Computed values

trigonal CaZn2P2(0001) surface in P-3m1, no. 164, Zn termination above P, from the bulk band edges by r2SCAN => valence band maximum below the vacuum level 4.6 eV [expt.: CaZn2P2 (P-3m1): surface ionisation energy 5 eV (powder, photoelectron yield spectroscopy)]
HfSnPtSe6 in R3, sheet, 2 layers by HISS => valence band maximum below the vacuum level 6.5 eV
tetragonal Li3NbO4 (lithium orthoniobate) in I4/mmm, no. 139, (100) slab, 8.2-Å-thick slab by PBEsol => valence band maximum below the vacuum level 6.2 eV
hexagonal Sr4Ta2O9(10-10) surface in P63/m, no. 176, 2 Sr (out of Sr2Ta2) termination above 2 O, O, O, 2 Ta (out of Sr2Ta2) and 2 O, from the bulk band edges by r2SCAN => valence band maximum below the vacuum level 4.3 eV
AlSiP3 in Pnma, (001) surface, 6.1 Å film by HSE03 => valence band maximum below the vacuum level 5.4 eV
I-copper tungsten sulfide(001) surface, 2 S termination above Cu2W, from the bulk band edges by r2SCAN+rVV10 => valence band maximum below the vacuum level 5.8 eV
tetragonal Cu2CoBr4(101) surface in I-42m, no. 121, 14.8-Å-thick slab by HSE06 => valence band maximum below the vacuum level 6.6 eV
KCa(NH2)3 in P21/c, (001) surface, ending in H over NH (out of NH3), 2 H (out of NH3), N and K, from the bulk band edges by HSE06 => valence band maximum below the vacuum level 5.0 eV
monoclinic Ti2TaO6(11-1) surface in C2/m, no. 12 by r2SCAN+U => valence band maximum below the vacuum level 4.5 eV
tetragonal KInTe2(100) surface in I4/mcm, no. 140 by r2SCAN => valence band maximum below the vacuum level 5.6 eV
RbAgS3, (001)-oriented film, about 10 Å thick, orientation given in the ordered crystal's axes, with oxygen in place of the outermost sulfur by r2SCAN => valence band maximum below the vacuum level 4.2 eV
monoclinic SrMgB2O5(100) surface in P21/c, no. 14, O termination above O and SrB, from the bulk band edges by HSE06 => valence band maximum below the vacuum level 7.2 eV